{"formula": "SrInAsO", "sg": "No. 186", "xc": "HSE06", "calculated lowest direct bandgap [eV]": 1.72, "bandgap calculated with spin–orbit coupling (SOC) [eV]": 1.62}
{"formula": "BaCo4O8", "sg": "R-3m", "xc": "HSE06", "calculated lowest direct bandgap [eV]": 2.47, "theoretical density [g/cm3]": 4.91, "E_hull (compound itself excluded from the hull) [meV per atom]": 45}
{"formula": "Cs2KYH6", "sg": "No. 123", "xc": "HSE06", "calculated lowest direct bandgap [eV]": 1.68, "bandgap calculated with spin–orbit coupling (SOC) [eV]": 1.17}
{"formula": "Na2ErBiS4", "sg": "No. 10", "xc": "HSE06", "remark": "4f levels left out", "calculated lowest direct bandgap [eV]": 2.90}
{"formula": "Rb2Ni2TeO6", "sg": "C2/m", "xc": "r2SCAN+U", "calculated lowest direct bandgap [eV]": 3.10, "bandgap calculated with spin–orbit coupling (SOC) [eV]": 3.09}
{"formula": "YBiCu2O2S2", "sg": "No. 99", "xc": "HSE06", "calculated lowest direct bandgap [eV]": 1.81, "bandgap calculated with spin–orbit coupling (SOC) [eV]": 1.47, "calculated E_g^dir (with SOC) [eV]": 1.52}
{"formula": "TiSe3", "sg": "No. 11", "xc": "GW (G₀W₀@HSE06)", "calculated lowest direct bandgap [eV]": 0.81, "spectral weight of the quasiparticle peak at the VBM": 0.76, "QP weight at the CBM": 0.77, "bandgap calculated with spin–orbit coupling (SOC) [eV]": 0.69, "calculated E_g^dir (with SOC) [eV]": 0.77}
{"formula": "BaTm2ZnO5", "sg": "Pnma", "xc": "PBE0", "remark": "4f levels left out", "calculated lowest direct bandgap [eV]": 5.48}
{"formula": "orthorhombic ZnSb", "case": "on the r2SCAN structure", "xc": "evGW0", "calculated lowest direct bandgap [eV]": 0.92}
{"formula": "majindeite (Mg2Mo3O8)", "xc": "r2SCAN", "calculated lowest direct bandgap [eV]": 1.05}
{"formula": "Ga(NO2)(NO3)4", "sg": "No. 82", "xc": "HSE06", "calculated lowest direct bandgap [eV]": 3.86, "bandgap calculated with spin–orbit coupling (SOC) [eV]": 3.81}
{"formula": "Ca2ZrTiN4", "sg": "P2/m", "xc": "HSE06", "calculated lowest direct bandgap [eV]": 1.06, "bandgap calculated with spin–orbit coupling (SOC) [eV]": 1.06}
{"formula": "Ba5SrIr4O18", "sg": "C2", "xc": "HSE06", "calculated lowest direct bandgap [eV]": 2.34}
{"formula": "(NH4)3Ta2(NH)3Cl7", "sg": "No. 63", "xc": "HSE06", "calculated lowest direct bandgap [eV]": 3.35, "bandgap calculated with spin–orbit coupling (SOC) [eV]": 3.28, "calculated E_g^dir (with SOC) [eV]": 3.29}
{"formula": "Pb2NbO2(SeO3)2Cl", "sg": "No. 4", "case": "on the r2SCAN structure", "xc": "mBJ", "calculated lowest direct bandgap [eV]": 3.07}
{"formula": "Mn3WO6", "sg": "No. 146", "xc": "r2SCAN+U+rVV10", "calculated lowest direct bandgap [eV]": 2.16}
{"formula": "C32H26N2O2S4", "sg": "No. 2", "xc": "HSE06", "calculated lowest direct bandgap [eV]": 1.32, "bandgap calculated with spin–orbit coupling (SOC) [eV]": 1.32}
{"formula": "C18H15NO3", "sg": "No. 2", "xc": "HSE06", "calculated lowest direct bandgap [eV]": 3.36, "bandgap calculated with spin–orbit coupling (SOC) [eV]": 3.36}
{"formula": "NaTbS2", "sg": "No. 227", "xc": "HSE06", "remark": "4f levels left out", "calculated lowest direct bandgap [eV]": 3.00}
{"formula": "KAgPuCl5", "sg": "C2/c", "xc": "HSE06", "calculated lowest direct bandgap [eV]": 3.50}
{"formula": "ScIn3S6", "sg": "No. 146", "xc": "HSE06", "calculated lowest direct bandgap [eV]": 2.43, "bandgap calculated with spin–orbit coupling (SOC) [eV]": 2.30}
{"formula": "terbium iron garnet (Tb3Fe5O12)", "xc": "PBE0", "remark": "4f levels left out", "calculated lowest direct bandgap [eV]": 4.08}
{"formula": "Mg2InMoO6", "sg": "P1", "xc": "HSE06", "calculated lowest direct bandgap [eV]": 1.75}
{"formula": "brownmillerite Sr2In2O5", "xc": "HSE06", "calculated lowest direct bandgap [eV]": 2.32}
{"formula": "PdReCl6", "sg": "C2/m", "xc": "HSE06", "calculated lowest direct bandgap [eV]": 1.93}
{"formula": "AgAlSe2", "sg": "P42/m", "xc": "GW (G₀W₀@r2SCAN)", "calculated lowest direct bandgap [eV]": 4.39, "spectral weight of the quasiparticle peak at the VBM": 0.78, "QP weight at the CBM": 0.81, "bandgap calculated with spin–orbit coupling (SOC) [eV]": 3.87, "calculated E_g^dir (with SOC) [eV]": 4.37, "experiment": "AgAlSe2 (I-42d): band gap 2.55 eV"}
{"formula": "Na3La9Gd4Ru4I20", "sg": "P1", "xc": "HSE06", "calculated lowest direct bandgap [eV]": 0.57}
{"formula": "Mg2CdZnS4", "sg": "No. 31", "xc": "HSE06", "calculated lowest direct bandgap [eV]": 3.54}
{"formula": "Ag6AuF12", "sg": "No. 2", "xc": "HSE06", "calculated lowest direct bandgap [eV]": 0.30, "bandgap calculated with spin–orbit coupling (SOC) [eV]": 0.27}
{"formula": "MnMoO4", "sg": "No. 63", "xc": "HSE06", "calculated lowest direct bandgap [eV]": 3.82}
{"formula": "Li2EuSiS4", "sg": "No. 121", "xc": "HSE06", "calculated lowest direct bandgap [eV]": 2.63}
{"formula": "KLiHgTe2", "sg": "I-4m2", "xc": "HSE06", "calculated lowest direct bandgap [eV]": 1.34, "bandgap calculated with spin–orbit coupling (SOC) [eV]": 1.14, "calculated E_g^dir (with SOC) [eV]": 1.14}